Simulation summary

Pt4La2CaGe3 (P-4m2, #115) was studied in r²SCAN, where its Poisson's coefficient ν equals 0.41, its D_calc equals 10.5 g/cm^3, its bulk modulus −V(∂P/∂V) equals 105 GPa and its vl equals 3.53 km/s. YTlSe2 (P63/mmc, #194) was studied in r²SCAN+rVV10 shifted to the HSE06 gap, where its long-wavelength refractive index equals 2.70, its ε∞ equals 7.31, its n at 589 nm equals 2.94, its long-wavelength birefringence equals 0.105, its optical birefringence at 589 nm equals 0.130 and its direct-transition absorption onset at α = 1 × 10⁴ cm⁻¹ equals 3.14 eV. Within r²SCAN, RuCs2O4 (Pnma, #62) is found to have an electric field gradient (EFG) Vzz at ruthenium nuclei of 0.88 ×10²¹ V/m², an EFG asymmetry (Ru) of 0.12, a magnitude of the Ru quadrupole coupling constant of 9.74 MHz and a highest-frequency Ru NQR line of 2.91 MHz. 119Sn Mössbauer spectroscopy of Sn2RuY6 (P-62m, #189) was studied in r²SCAN, where its isomer shift (IS) at the Sn site relative to CaSnO3 or SnO2 equals 1.76 mm/s, its nuclear quadrupole splitting of Sn equals -0.06 mm/s, its electric field gradient (EFG) Vzz at tin nuclei equals 0.76 ×10²¹ V/m² and its EFG asymmetry (Sn) equals 0.00. Zn3In2S6 (P3m1) was studied in G0W0 with spin-orbit coupling, where its calculated energy gap equals 1.02 eV. In the lab, it shows a band gap of 2.74 eV (powder, diffuse reflectance). SrCdO2 (P3121) (on the lattice of SrZnO2) was studied in M06-SX, where its calculated energy gap equals 3.42 eV. A substitutional Ni impurity at the Ti site (Ni_Ti) in cubic TiSrO3 was studied in HSE06 (remark: further charges may be stable; The perfect crystal gains by a distortion that a defect or a carrier set off in another calculation, so it is probably unstable at 0 K, and these numbers are for the undistorted form), where its E_ZPL (electron capture, initial charge -1) equals 2.44 eV, its relaxation energy for electron capture in charge state -1 equals 1.17 eV, its average vibrational quantum for electron capture by a centre of charge -1 equals 86 meV, its lower bound on the electron–phonon coupling strength (Huang–Rhys S) for electron capture at defect charge -1 equals 13.6, its classical activation energy for non-radiative electron capture by a centre of charge -1 equals 0.35 eV and its Eem (radiative e⁻ capture, initial charge -1) equals 1.27 eV. Within r²SCAN with HSE06 band edges, an As vacancy (V_As) in CdSiAsP (I212121, #24) (growth conditions giving the lowest defect formation energy) (remark: further charges may be stable) is found to have a charge-state -3 formation energy (EF at the VB maximum) of 7.18 eV.